Simulation summary

[DFT-HSE06] Cs6Sn43H6 in R32: calculated band gap = 0.6 eV
[HISS] LiKSO4 in I-4: calculated band gap = 8.1 eV
[DFT-HSE06] FrPaS3 in Pm-3m: calculated band gap = 2.1 eV
[G0W0 with spin-orbit coupling] Li2I3 in C2/m: calculated band gap = 3.3 eV
[DFT-r2SCAN] Ca4Hf3O10 in I4/mmm: calculated band gap = 4.1 eV
[GW (G0W0@r2SCAN)] ordered Ba0.5Sr1.5Si in Pmc21: calculated band gap = 0.6 eV
[DFT-HSE06] rucklidgeite (PbBi2Te4) in R-3m: calculated band gap = 0.9 eV; vs experimental value: band gap 0.23 eV (an indirect gap, at 17 K, by angle-resolved photoemission, on a single crystal)
[DFT-HSE06] KNa5Br6 in C2/m: calculated band gap = 5.4 eV
[BLYP] MnFeZn4 in P4/mmm, +1.6% uniaxial strain along [100], other dimensions held: calculated band gap = 0.0 eV
[DFT-HSE06] GaTeSe2 in P1: calculated band gap = 1.2 eV
[DFT (LDA)] AsCl3 in P21/c, 8 GPa: calculated band gap = 2.5 eV